Mn2Ca3O6 (space group No. 139) by r²SCAN+U => maximum sphere-projected spin moment 3.06 μ_B
VZr2NaF11 (space group No. 12) by r²SCAN+U => maximum sphere-projected spin moment 2.27 μ_B
HfZrFe (space group C2/m) by r²SCAN => maximum sphere-projected spin moment 1.60 μ_B
Co4CaB (space group No. 191) by r²SCAN => maximum sphere-projected spin moment 2.09 μ_B, energy difference E_non-AM − EAM between the most stable non-altermagnetic and altermagnetic orders -150 meV per magnetic atom
SnGa2Mn2 (space group No. 12) by r²SCAN => maximum sphere-projected spin moment 3.37 μ_B
PtMnI6 (space group No. 162) by r²SCAN+U+rVV10 => maximum sphere-projected spin moment 4.57 μ_B
NiCuP2O7 (space group No. 5) by r²SCAN+U => maximum sphere-projected spin moment 1.72 μ_B
InEuCsTe3 (space group No. 63) by r²SCAN+rVV10 => maximum sphere-projected spin moment 6.86 μ_B, splitting between spin-up and spin-down bands averaged over the top 1 eV of filled states 0.000 eV, splitting between spin-up and spin-down bands averaged over the bottom 1 eV of empty states 0.011 eV, largest transport spin polarization 8 %
Ca2CoIrO6 (space group P-1) by r²SCAN+U => maximum sphere-projected spin moment 2.57 μ_B
β-CrSr2O4 by r²SCAN+U => maximum sphere-projected spin moment 1.52 μ_B, splitting between spin-up and spin-down bands averaged over the top 1 eV of filled states 0.001 eV, splitting between spin-up and spin-down bands averaged over the bottom 1 eV of empty states 0.002 eV, energy difference E_non-AM − EAM between the most stable non-altermagnetic and altermagnetic orders 0.0 meV per magnetic atom
Ga2CoO4 (space group No. 91) by r²SCAN+U => maximum sphere-projected spin moment 2.59 μ_B, energy difference E_non-AM − EAM between the most stable non-altermagnetic and altermagnetic orders -3.0 meV per magnetic atom
Np2AgLiO2Te2 (space group No. 115) by r²SCAN => maximum sphere-projected spin moment 3.37 μ_B
MnHfSi (space group No. 139) by r²SCAN => maximum sphere-projected spin moment 2.49 μ_B, energy difference E_non-AM − EAM between the most stable non-altermagnetic and altermagnetic orders -18 meV per magnetic atom
Ni3CuSe4 (space group No. 115) by r²SCAN => maximum sphere-projected spin moment 0.69 μ_B, energy difference E_non-AM − EAM between the most stable non-altermagnetic and altermagnetic orders -14 meV per magnetic atom
CoLaAs2 (space group No. 129) by r²SCAN => maximum sphere-projected spin moment 1.11 μ_B
FeNaAs (space group No. 129) by r²SCAN => maximum sphere-projected spin moment 2.96 μ_B; vs expt.: ordered moment 0.17 μB (for Fe)
ZrFeBr6 (space group No. 15) by r²SCAN+U+rVV10 => maximum sphere-projected spin moment 3.64 μ_B
RuGd3O7 (space group No. 63) by r²SCAN => maximum sphere-projected spin moment 6.88 μ_B, energy difference E_non-AM − EAM between the most stable non-altermagnetic and altermagnetic orders -1.4 meV per magnetic atom
Ni2Sr3O6 (space group No. 139) by r²SCAN+U => maximum sphere-projected spin moment 1.14 μ_B
Y4FeAg (space group C2/c) by r²SCAN => maximum sphere-projected spin moment 2.35 μ_B
Ir3LaBa4O12 (space group No. 12) by r²SCAN => maximum sphere-projected spin moment 0.45 μ_B
GeV2O4F2 (space group No. 62) by r²SCAN+U => maximum sphere-projected spin moment 1.50 μ_B, energy difference E_non-AM − EAM between the most stable non-altermagnetic and altermagnetic orders -4.0 meV per magnetic atom
Mg6CrVO8 (space group P4/mmm) by r²SCAN+U => maximum sphere-projected spin moment 3.18 μ_B
PaOS (space group No. 129) by r²SCAN => maximum sphere-projected spin moment 0.60 μ_B